cubic CuIr$_{2}$Te$_{4}$ (copper iridium telluride) [Fd$\bar{3}$m] was studied in r2SCAN, where its formation energy equals -0.29 eV/atom.
GdScO$_{3}$(110) [Pnma] on WS$_{2}$(0001) [P6$_{3}$/mmc] was studied in r²SCAN+rVV10, where its work of separation equals 0.410 J/m², its shortest distance across equals 2.99 Å and its interface dipole equals -0.306 eV.
Within HSE06, orthorhombic CaCuO$_{2}$ (calcium copper oxide) [Cmcm] is found to have a sizes of the largest moments within atomic spheres (Cu) of 0.67 μB. In the lab, CaCuO2 (P4/mmm) shows an ordered moment of 0.51 μB (for Cu).
Within r2SCAN, hexagonal Ni$_{3}$In$_{2}$Bi intermetallic [P6/mmm] (+0.75% biaxial strain parallel to (0001)) is found to have a density of states within about 0.2 eV of the Fermi level of 0.686 states/eV per atom, an energy relative to the unstrained cell of 1.235 meV/atom and a mean in-plane stress, positive in tension of 1.602 GPa.
orthorhombic NiBi$_{3}$ intermetallic [Pnma] was studied in r²SCAN+rVV10, where its formation energy equals 0.01 eV/atom. Experimentally, NiBi3 (Pnma) has a formation enthalpy of -8.001 kJ/mol (298.15 K, solution calorimetry in liquid Bi).
orthorhombic Mg$_{8}$Pt$_{2}$Cu intermetallic [Immm] was studied in r2SCAN, where its states at the Fermi level per eV per atom of its element (Pt 5d) equals 0.13 and its states at the Fermi level per eV per atom of its element (Cu 3d) equals 0.061.
Within r2SCAN, rhombohedral chromic sulfide is found to have a shear modulus of 55.6 GPa, a Young's modulus of 133 GPa, a Poisson ratio of 0.20, a density of 3.86 g/cm³, a hydrostatic bulk modulus of 73.1 GPa and a universal anisotropy index of 0.15. In experiments on it, the density is 3.77 g/cm³ (rhombohedral).
Within HISS, trigonal KAsS$_{2}$ [P$\bar{3}$m1] is found to have an elastic Debye temperature of 365.7 K.
Within PBEsol, TiRu3 [Pm-3m] is found to have a volume of 13.8 Å³/atom.
trigonal YZr$_{2}$N$_{3}$ (yttrium zirconium nitride) [P$\bar{3}$m1] was studied in r2SCAN, where its formation energy equals -1.96 eV/atom.
Within r²SCAN+rVV10, triclinic C$_{12}$H$_{26}$S$_{2}$ [P$\bar{1}$] is found to have a calculated least direct gap slope with log volume of 1.67 eV and a hydrostatic bulk modulus of 11.2 GPa.
Within PBEsol, TaVNi2Al2 [P-4m2] is found to have a formation energy of -0.25 eV/atom.